Calculated properties

We ran r2SCAN+rVV10 on LaSe2Br2 [P-1] and found that its nearest neighbours (Se–Se) is 2.26 Å and its nearest neighbours (La–Br) is 2.99 Å. We ran RPA+ on r2SCAN's orbitals on interstitial hydrogen diffusion in α-quartz SiO2 (charge state -1) (remark: this method missed its lab check) and found that its migration barrier (along [0 0 1]) is 0.33 eV. We ran r²SCAN on Zn3Ag2Pd [P4/mmm] and found that its mean Bader charge (Pd) is -0.54 e, its mean Bader charge (Ag) is -0.28 e and its mean Bader charge (Zn) is 0.37 e. We ran HSE06 on IrCr2BiO8 [Cmmm] and found that its computed least direct gap is 0.64 eV. When La4Na2Ge2Te3 [P-3m1] is calculated with r²SCAN, the mean surface energy of the equilibrium shape is 0.34 J/m², the share of the equilibrium shape on its main form of face is 52 %, the flatness of the equilibrium shape is 2.43, the elongation of the equilibrium shape is 1, the sphericity of the equilibrium shape is 0.74 and the formation energy of a 5 nm particle is -1.242 eV per atom. We ran r²SCAN on the (010) surface of ReCeB4 [Pbam] (terminated by 2 B over Ce) and found that its work function is 3.74 eV. When CoFe7 [I4/mmm] is calculated with r²SCAN, the volume is 11.6 Å³/atom. When ThPbBa2O6 [P2_1/c] is calculated with r²SCAN, the electron density of states mass is 0.57 m_e, the effective density of conduction states at 300 K is 1.1e+19 per cm³, the distance to the next conduction band is 0.00 eV, the hole mass is 1.1 m_e, the hole density of states mass is 4.2 m_e and the effective density of valence states at 300 K is 2.1e+20 per cm³. We ran PET-MAD-S 1.6 (machine-learned potential) on Sn2SSe [I4_1/amd] (remark: without LO-TO splitting) and found that its highest zone-center phonon frequency is 164 cm-1. When the (10-17) surface of Ti4CuO2 [R-3m] is calculated with r²SCAN, the work function is 3.52 eV. When YAsO3 [R3m] is calculated with r²SCAN, the gap slope with pressure is 2.0 meV/GPa, the computed gap slope with log volume is -0.13 eV, the computed least direct gap slope with log volume is -0.09 eV and the hydrostatic bulk modulus is 61.8 GPa. We ran r2SCAN+U+rVV10 on CoCu2Br6 [Ibam] and found that its energy above hull is 103 meV/atom and its density is 4.53 g/cm³. We ran v2-sregTM on GaFe3 [Pm-3n] and found that its density of states within about 0.2 eV of the Fermi level is 0.486 states/eV per atom, its spin polarisation near the Fermi level is -12.37 % and its largest spin moment on one atom is 2.452 μB. When GaFe3 (Fm-3m) is measured, the ordered moment is 2.5 μB (for Fe). When CrLiP2Se6 [C2] is calculated with r2SCAN+rVV10, the energy above hull is 0.0 meV/atom, the cohesive energy is 3.44 eV/atom and the density is 4.34 g/cm³. When CB electrons in In2O5P [P-1] is calculated with HSE06 with spin–orbit coupling, the Seebeck coefficient at 300 K (doping 1e+18 per cm³) is -483 μV/K, the Seebeck coefficient at 300 K (doping 1e+19 per cm³) is -288 μV/K, the Seebeck coefficient at 300 K (doping 1e+20 per cm³) is -118 μV/K and the Seebeck coefficient at 300 K (doping 1e+21 per cm³) is -28 μV/K. We ran r²SCAN on CaRhNiGa2 [I-4m2] and found that its density of states within about 0.2 eV of the Fermi level is 0.406 states/eV per atom, its Drude plasma energy (mean over directions) is 4.604 eV, its Drude plasma energy (in the basal plane) is 4.192 eV, its resistivity times mean free path, ρλ (mean over directions) is 14.52 10⁻¹⁶ Ω m² and its resistivity times mean free path, ρλ (in the basal plane) is 16.51 10⁻¹⁶ Ω m². We ran rVV10 on Pt3SnS8 [P2/m] and found that its volume is 20.3 Å³/atom. When P_{N} in 4H-AlN (Wyckoff site 2a, x = 0, y = 0, z = 0.31) is calculated with r2SCAN with HSE06 band edges, the zero phonon line (electron capture at charge +1) is 4.13 eV, the relaxation energy (electron capture at charge +1) is 0.65 eV, the mean phonon energy (electron capture at charge +1) is 78 meV, the lower bound on the Huang Rhys factor (electron capture at charge +1) is 8.3, the classical barrier to nonradiative capture (electron capture at charge +1) is 4.66 eV and the emission peak if radiative (electron capture at charge +1) is 3.48 eV. When RhScO3 [Pnma] is calculated with HSE06, the computed least direct gap is 2.88 eV and the computed band gap with spin-orbit coupling is 2.87 eV. We ran r²SCAN on Au2Cu5Ge [I4/mmm] and found that its resistivity times mean free path along worst axis is 10.6 ×10⁻¹⁶ Ω m². We ran r²SCAN on Zn3Al4 [C2/m] and found that its permittivity at 633 nm (ε1) is -50 and its permittivity at 633 nm (ε2) is 26. We ran r²SCAN on Pd2NiSc5 [Pbam] and found that its formation energy is -0.56 eV/atom. When Ga2TeS2 [I4_1md] is calculated with r2SCAN+rVV10, the mean linear thermal expansion (1000 K) is 9.8 ppm/K and the mean linear thermal expansion (1300 K) is 9.9 ppm/K. We ran r2SCAN+rVV10 on the Ir(001)–NaTaO3(010) interface and found that its spacing is 2.49 Å. We ran HSEsol on HgMgSe2 [Pmn2_1] and found that its computed band gap is 1.26 eV. We ran r2SCAN+rVV10 on C4H4FN3O [P2_1/c] and found that its volume is 9.1 Å³/atom. Measurements on it find a volume of 9.46 Å³/atom (150 K, diffraction). When Cd4BeS5 [I-4] is calculated with PBEsol, the volume is 22.0 Å³/atom. When alpha-FeSO4 is calculated with r2SCAN+U, the largest spin moment within a sphere is 3.46 μB. As measured, FeSO4 (Cmcm) has an ordered moment of 4.1 μB (orthorhombic, for Fe, 4.2 K). When BiGeF7 [P2_1] (at 300 kelvin) is calculated with r²SCAN, the lattice thermal conductivity is 1.1 W/(m K), the isotopically pure lattice thermal conductivity is 1.1 W/(m K), the lattice thermal conductivity in 100 nm grains is 1.0 W/(m K), the lattice thermal diffusivity is 0.47 mm²/s, the isochoric heat capacity is 2.46 MJ/(m³ K) and the heat capacity weighted anharmonic linewidth percent of frequency is 4.5. We ran r2SCAN+rVV10 with HSE06 band edges on NaF(100) covered by RbLuO2(10-14) and found that its valence offset (film less substrate) is 3.69 eV and its conduction offset (film less substrate) is 0.0223 eV. When the (11-1) surface of realgar (As4S4) is calculated with r2SCAN+rVV10, the surface energy is 0.16 J/m2. When an isolated sheet of GeAs2Te4 [R-3m] (1 layer thick) is calculated with r2SCAN+rVV10, the surface ionization energy is 4.83 eV.